Simulation summary

1. hexagonal Co2Al5 in #194: r²SCAN volume 13.5 Å³/atom [observed: volume = 13.67 Å³/atom (diffraction)]
2. Al2AmTe4 in P4/nbm: r2SCAN+rVV10 volume 31.7 Å³/atom
3. tetragonal strontium orthostannate in #138: BEEF-vdW volume 15.6 Å³/atom
4. orthorhombic InPSTe2 in #44, external pressure of 0.5 GPa: PBEsol (remark: doubtful: it relaxed to a cell whose proportions differ from the given one's by over 8%) volume 24.8 Å³/atom
5. monoclinic Co4PdMn in #8: MACE-MPA-0 (machine-learned potential) volume 12.1 Å³/atom
6. MnUF6·3H2O in C2/c: r2SCAN+U volume 10.2 Å³/atom [observed: volume = 10.23 Å³/atom (294 K, diffraction)]
7. rhombohedral LuZrBi2 in #166: r²SCAN volume 28.2 Å³/atom
8. tetragonal CsRbAg2S2 in #99: r2SCAN+D4 volume 26.5 Å³/atom
9. cubic BaAl in #221: PBEsol volume 33.4 Å³/atom
10. tetragonal TiGaSb in #129: r²SCAN volume 19.2 Å³/atom
11. DyPt2Ge2 in P4/nmm: r²SCAN volume 18.4 Å³/atom
12. monoclinic PtAg2Cu3 in #10: EAM (force field) volume 14.0 Å³/atom
13. YNb6Sn6 in P6/mmm: r²SCAN volume 21.4 Å³/atom [observed: volume = 20.92 Å³/atom (293 K, diffraction)]
14. trigonal Rb3AgCr2O8 in #164: r²SCAN volume 17.0 Å³/atom
15. tetragonal LiCaAg2SnBi in #115: r²SCAN volume 25.2 Å³/atom
16. Ga6NP2As3 in P3m1: PET-OMat-S (machine-learned potential) volume 20.7 Å³/atom
17. Mg2ZrS2O2 in Cm: PBEsol volume 17.4 Å³/atom
18. YNiAg in Cmcm: PBEsol volume 18.2 Å³/atom
19. monoclinic Mn2Hf3S8 in #12: PET-OMat-S (machine-learned potential) volume 21.5 Å³/atom
20. trigonal SnGe5 in #156, external pressure of 1.5 GPa: PBEsol volume 24.2 Å³/atom
21. cubic Hf3Sn in #221: rSCAN volume 21.5 Å³/atom
22. triclinic NbGe3 in #2: r²SCAN volume 18.2 Å³/atom
23. monoclinic Y6C2NO3 in #12, external pressure of 6 GPa: r2SCAN+SOC volume 14.4 Å³/atom
24. rhombohedral Co2AgAl4 in #166, NM calculation: PBEsol volume 13.7 Å³/atom
25. orthorhombic CsPu3F9 in #38: r²SCAN volume 22.2 Å³/atom
26. SrCaAu2Zn in Imm2: AM05 volume 24.3 Å³/atom
27. Ca4InSn3 in Pmm2: r²SCAN volume 30.6 Å³/atom
28. Nb2W3Mo4 in P-3m1: SevenNet-0 (machine-learned potential) volume 16.5 Å³/atom
29. MgB2O4 in C222: r²SCAN volume 7.7 Å³/atom
30. trigonal Sr2In2S5 in #164: r2SCAN+rVV10 volume 26.9 Å³/atom
31. monoclinic Rb5P4 in #12: r2SCAN+rVV10 volume 31.3 Å³/atom
32. monoclinic Y2Co2Zn3 in #12: r²SCAN volume 17.5 Å³/atom